{"formula": "B₆CaHfO₁₈Sr₆", "sg": "R-3", "xc": "r²SCAN", "density at 300 K [g/cm3]": 4.40, "static bulk modulus [GPa]": 68, "inverse compressibility at 0 K [GPa]": 63, "inverse compressibility at 300 K [GPa]": 58, "isobaric heat capacity at 300 K [J/(mol K)]": 560, "specific heat capacity at 300 K [J/g·K]": 0.509}
{"formula": "Cu₃O₈V₂", "sg": "P2₁/c", "xc": "r²SCAN", "density at 300 K [g/cm3]": 4.63, "static bulk modulus [GPa]": 58, "inverse compressibility at 0 K [GPa]": 56, "inverse compressibility at 300 K [GPa]": 53, "isobaric heat capacity at 300 K [J/(mol K)]": 244, "specific heat capacity at 300 K [J/g·K]": 0.581, "measured": "Cu3O8V2 (mcbirneyite, P-1): density 4.5 g/cm³ (calculated from X-ray cell); Cu3O8V2 (P-1): bulk modulus 52 GPa (high-pressure synchrotron X-ray diffraction)"}
{"formula": "Ca2Ga2O5", "sg": "Ima2", "xc": "r²SCAN", "density at 300 K [g/cm3]": 4.51, "static bulk modulus [GPa]": 145, "inverse compressibility at 0 K [GPa]": 140, "inverse compressibility at 300 K [GPa]": 137, "isobaric heat capacity at 300 K [J/(mol K)]": 180.9, "specific heat capacity at 300 K [J/g·K]": 0.604}
{"formula": "tialite (Al₂O₅Ti)", "xc": "r²SCAN", "density at 300 K [g/cm3]": 3.68, "static bulk modulus [GPa]": 200, "inverse compressibility at 0 K [GPa]": 193, "inverse compressibility at 300 K [GPa]": 190, "isobaric heat capacity at 300 K [J/(mol K)]": 136.8, "specific heat capacity at 300 K [J/g·K]": 0.754, "measured": "density 3.7 g/cm³, heat capacity 136.4 J/(mol K) (298 K)"}
{"formula": "Ag₂GeS₃", "sg": "Cmc2₁", "xc": "r²SCAN", "density at 300 K [g/cm3]": 4.72, "static bulk modulus [GPa]": 56, "inverse compressibility at 0 K [GPa]": 55, "inverse compressibility at 300 K [GPa]": 54, "isobaric heat capacity at 300 K [J/(mol K)]": 138.6, "specific heat capacity at 300 K [J/g·K]": 0.360, "measured": "density 4.82 g/cm³ (orthorhombic, experimental)"}